- Y₁₂Co₆Cu (space group Im3̄): DFT (r2SCAN) compression modulus 50 GPa
- CaMgPt (space group Pnma): DFT (r2SCAN) compression modulus 68 GPa
- ZrOs₃ (space group Pm3̄m): DFT (r2SCAN) compression modulus 295 GPa
- CoGeS (space group P2₁/c): DFT (r2SCAN) compression modulus 139 GPa
- Na₅YO₄ (space group Immm): r2SCAN+rVV10 compression modulus 63 GPa
- Sc₃Al₃P₂O₆ (space group C2/m): DFT (PBEsol) compression modulus 129 GPa
- Fe₂RbSe₂ (space group I4/mmm): PET-OMat-S (machine-learned potential) compression modulus 22 GPa
- monoclinic HfO₂, at 4 GPa: DFT (r2SCAN) compression modulus 199 GPa [measured: HfO2 (P21/c): bulk modulus 195 GPa (X-ray diffraction under pressure)]
- Zn₃In₂GaAs₃Te₃ (space group Pmm2): r2SCAN+rVV10 compression modulus 58 GPa
- Hf2Ni4ZnAl (space group P-3m1): DFT (r2SCAN) compression modulus 168 GPa
- Mg₃NpN₄ (space group I4/mmm): DFT (r2SCAN) compression modulus 163 GPa
- Be₆SiC₄ (space group P4̄m2): DFT (r2SCAN) compression modulus 209 GPa